- HfTi3N4 in Cmmm: the bands' velocities (r2SCAN, with PBEsol's spin-orbit correction) ω_p (r2SCAN + SOC correction, if any) 6.94 eV
- CaScPd₂ in No. 225: r2SCAN ρ 6.39 g cm⁻³, ΔE vs. competing phases 84 meV atom⁻¹, cohesive energy (E_coh) 4.30 eV atom⁻¹, DOS at the Fermi level 0.52 per eV per atom
- LaCuIn₂ in No. 139: r2SCAN unscreened plasma energy of the conduction electrons 4.42 eV, lowest principal unscreened plasma frequency 3.51 eV, energy of the lowest plasmon mode 11.98 eV, Q_LSP (−ε′/ε″) at 633 nm 0.71, solar absorptance of an opaque sample 33 %, luminous transmittance of a 10 nm thick film 25 %
- NaClO₄·H₂O in No. 15: r2SCAN vib. free energy (50 K) 133 meV atom⁻¹, vib. free energy (100 K) 130 meV atom⁻¹, vib. free energy (200 K) 119 meV atom⁻¹, vib. free energy (298 K) 101 meV atom⁻¹, vib. free energy (600 K) 16 meV atom⁻¹, vib. free energy (1000 K) -143 meV atom⁻¹
- AuPSe in No. 29: r2SCAN+rVV10 mean atoms-in-molecules (AIM) charge on Au 0.00 e, mean atoms-in-molecules (AIM) charge on P 0.23 e, mean atoms-in-molecules (AIM) charge on Se -0.22 e
- Mg₂Y₂Cu (100) surface in No. 72, slab thickness = 9.5 Å: PET-OMat-S (machine-learned potential) surface energy 0.99 J m-2
- TiV2Se4 in C2/m, at 600 K: r2SCAN median phonon mean free path for heat conduction 15 nm, median heat-carrier speed 2.5 km/s, κ-weighted median phonon relaxation time 5.4 ps
- CuMgF₆ in No. 148: r2SCAN with spin–orbit coupling Cu orbital magnetic moment (spin quantization axis along [1 −0.03 0.27]) 0.012 Bohr magnetons, Cu orbital magnetic moment (spin quantization axis along [0.11 1 0.21]) 0.041 Bohr magnetons
- RbAg2FeV2O8 in P-3: r2SCAN+U and HSE06 high-frequency dielectric constant 4.38, lattice contribution to the permittivity ε_latt 7.63, refraction index 2.09, birefringence Δn 0.037, below-gap reflectance 0.125, electronic part of the polarisability (α_el) 24.3 Å³ per formula unit
- AgSnSe in No. 14: r2SCAN+rVV10 N_4d(E_F) of Ag in states/(eV·Ag atom) 0.041, N_5s(E_F) of Sn in states/(eV·Sn atom) 0.067, N_5p(E_F) of Sn in states/(eV·Sn atom) 0.21, N_4p(E_F) of Se in states/(eV·Se atom) 0.10
- NaInSn₂Br₆ in No. 1: r2SCAN+rVV10 hole effective mass along a direction 21° from [11̄0] 1.8 mₑ, hole effective mass along a direction 12° from [110] 2.2 mₑ, hole effective mass m_h* at 19° from the (001) normal 4.7 mₑ
- La₅NiRe₃O₁₆ in No. 2: r2SCAN+U C44 72.7 GPa, C55 71.6 GPa, C66 70.7 GPa, C14 6.8 GPa, C15 3.8 GPa, C16 -14.9 GPa
- Ca₂CuSe₃ in No. 36: r2SCAN calculated electronic band gap 0.00 eV
- Mo₃PtS₄Te₄ in No. 10: r2SCAN+rVV10 ρ 6.185 g cm⁻³, average nearest-neighbour interatomic distance 2.516 Å, a-axis length 7.387 Å, unit cell dimension b 3.473 Å, lattice parameter c 11.77 Å, conventional unit cell angle β 94.42 °
- Hf₃Si (110) surface in No. 221, HfSi-terminated, with 2 Hf beneath: r2SCAN vacuum work function 3.67 eV
- amorphous SiMgOx (Si:Mg = 66:34): r2SCAN+rVV10 (remark: a learned potential made the glass) minimum thermal conductivity at 300 K (Cahill-Pohl model) 1.2 W/mK, Cahill-Pohl lower limit to the thermal conductivity at high T 1.4 W/mK, P-wave velocity V_P 6.32 km/s, S-wave velocity 3.65 km/s
- amorphous GeTe (atomic ratio Ge:Te = 50:50): r2SCAN+rVV10 (remark: a learned potential made the glass; this method failed its lab check; its conductivities tend to be low) diffuson thermal conductivity (Allen-Feldman) at 300 K 0.174 W/mK, heat diffusivity at 300 K 0.131 mm²/s
- largely disordered HfPt on amorphous HfSiO4 with 2 O/nm² between them: r2SCAN with HSE06 band edges (remark: a learned potential made the glass; doubtful) barrier height Φ_Bp 4.589 eV
- MnCo in No. 221: optB88-vdW+SOC magnetic moment 2.01 μ_B/atom
- R-3c GaF3(01-12) on R-3 MgTiO3(01-12): r2SCAN+rVV10 with HSE06 band edges valence band step from MgTiO₃ to GaF₃ -2.69 eV, conduction band step from MgTiO₃ to GaF₃ -0.19 eV
- InGaS₃ in No. 169: HSE06 with spin-orbit coupling where it matters, averaged at 300 K, over all directions average hole effective mass (HSE06) 3.10 mₑ
- Heusler Co₂TiSn in No. 225: PBEsol ΔH_f -0.41 eV atom⁻¹ [observed: formation enthalpy -154 kJ/mol (powder, 298 K, high-temperature direct synthesis calorimetry)]
- SrCaAu in I4mm: r2SCAN optical absorption per unit volume of a small spherical particle in water between 400 and 700 nm 56 μm²/μm³, optical absorption per unit volume of a small spherical particle in water between 700 and 1350 nm 7.1 μm²/μm³
- BiNi₂FeO₆ in No. 146, T = 600 K: r2SCAN+U cubic force at classical thermal amplitudes (% of harmonic) 22, percentage contribution of four-phonon processes to the scattering of heat-carrying phonons 6, percentage of κ_lat carried by phonon coherences 8
- scheelite LiYF₄: r2SCAN, harmonic (remark: without LO-TO splitting) top zone-centre optical mode 473 cm^-1 [observed: highest zone-centre phonon 447 cm⁻¹ (Raman)]
- CuP₁₅ in No. 4: HSEsol ΔH_f -0.04 eV atom⁻¹
- Gd₂H₂I₃Br in No. 156: r2SCAN+rVV10 Gd 5d electron count per atom (filled states) 2.0, Gd 4f electron count per atom (filled states) 7.1, normalized first moment of the occupied Gd 4f projected density of states about the VBM -4.21 eV, H 1s electron count per atom (filled states) 1.2, normalized first moment of the occupied H 1s projected density of states about the VBM -2.41 eV, I 5p electron count per atom (filled states) 5.2
- ThIr2Si2 in P4/nmm: r2SCAN Th 6d electron count per atom (filled states) 2.8, DOS-weighted average of E − E_F over occupied Th 6d states -3.18 eV, Th 5f electron count per atom (filled states) 0.6, DOS-weighted average of E − E_F over occupied Th 5f states -2.25 eV, Ir 5d electron count per atom (filled states) 8.0, DOS-weighted average of E − E_F over occupied Ir 5d states -3.54 eV
- Li₂CdGeO₄ in No. 31: r2SCAN maximum thickness-shear electromechanical coupling coefficient k² 14.6 %, maximum e_31,f of a clamped film 1.10 C/m2, highest piezoelectric harvester figure of merit 15.9 GPa
- MgIr2Ge in Fm-3m: r2SCAN N_5d(E_F) of Ir in states/(eV·Ir atom) 0.32, N_4s(E_F) of Ge in states/(eV·Ge atom) 0.17, N_4p(E_F) of Ge in states/(eV·Ge atom) 0.090
- C₃₀H₁₆CuN₆O₂ in No. 2: r2SCAN+rVV10 ⟨V_Bader⟩(Cu) 13.6 Å³, ⟨V_Bader⟩(C) 9.6 Å³, ⟨V_Bader⟩(O) 16.2 Å³, ⟨V_Bader⟩(N) 19.4 Å³, ⟨V_Bader⟩(H) 6.1 Å³
- Ta₃Ti₃Ge₂Si in No. 189: PBEsol lowest optical phonon frequency at Γ (imaginary shown as negative) 92.30 cm^-1